Calculated properties

Crystal, Functional, Mean atomic volume [Å³/atom], experimental value
B1 AgCl, PET-OMAD-S (machine-learned potential), 20.2, volume 21.33 Å³/atom (diffraction)